Formula; Space group; System; measured; Theory; Surface IP [eV]
Ga₂SrB₂O₇(111) surface; Cmcm, orthorhombic; half a layer of O termination above GaB, O, half a layer of O and O, from the bulk band edges; -; r²SCAN; 8.1
RuCa₂O₄(100) surface; Pbca, orthorhombic; O termination above O and Ca₂Ru, from the bulk band edges; -; HSE; 5.0
Ba₂SiP₂(001) surface; P2₁/c, monoclinic; Si termination above Ba, from the bulk band edges; -; r2SCAN+rVV10; 3.0
GeTe₂(001) surface; I-42d, tetragonal; Ge termination above 2 Te, from the bulk band edges; -; HSE; 5.5
Y₂C₃N₆(10-11) surface; R-3c, rhombohedral; CN₂ termination above N, from the bulk band edges; -; r²SCAN; 6.9
BaGeO₃(001) surface; P2₁2₁2₁, orthorhombic; O termination above Ba, from the bulk band edges; -; HSE; 6.6
SnB₂S₄(100) surface; P2₁/c, monoclinic; S termination above Sn, from the bulk band edges; -; HSE; 6.1
AlScZnMgSe₅(11-20) surface; R3m, rhombohedral; -; -; r2SCAN+rVV10; 4.7
GeTe₂O₆(011) surface; P2₁/c, monoclinic; -; -; r²SCAN; 6.7
Ge4SeS3; P-1; (-112) surface, ending in 2 S over Se, from the bulk band edges; -; HSE; 5.5
ZnAlON; Pca21; (010) surface; -; r2SCAN+rVV10; 5.8
AlInCu₂S₄(100) surface; I-42m, tetragonal; 2 S termination above Cu₂InAl, from the bulk band edges; -; HSE; 5.2
InIr₂Nb₂Sb(001) surface; I-42d, tetragonal; half a layer of Ir termination above Nb₂InSb, from the bulk band edges; -; HSE; 4.7
InNaK₂Sb₂(110) surface; Cmce, orthorhombic; K termination above Sb and In, from the bulk band edges; -; r2SCAN+rVV10; 3.8
SiP2O7; P63/m; (0001) surface, ending in half a plane of Si over 3 O, from the bulk band edges; -; r²SCAN; 10.1
PtCs₂Te₂(110) surface; Immm, orthorhombic; -; -; r2SCAN+rVV10; 3.0
Ba3P6O6N8; P-3; (11-21) surface, ending in N over P, from the bulk band edges; -; HSE; 6.7
β-quartz SiO₂(11-22) surface; -; O termination above Si, from the bulk band edges; SiO2 (amorphous): surface ionisation energy 9.4 eV; r²SCAN; 9.1
filled skutterudite Fe₄UP₁₂(310) surface; -; P termination above 2 P, 2 Fe (out of UFe₂), 2 P, P and P, from the bulk band edges; -; r²SCAN; 5.2
CdSe(001) surface; P4₂/mnm, tetragonal; 8.6 Å film; CdSe (P63mc): surface ionisation energy 6.62 eV (photoemission); HSE; 6.3
YNaSiO₄(010) surface; Pnma, orthorhombic; -; -; r²SCAN; 5.7
C14H8AgN5; C2/c; (110) surface, ending in Ag over N, H and N, from the bulk band edges; -; HSE; 6.0
Li7NbO6; R3; (11-23) surface, ending in Li over 2 Li, from the bulk band edges; -; HSE; 5.7
MgF₂(100) surface; Pa-3, cubic; F termination above Mg, from the bulk band edges; -; HSE; 11.0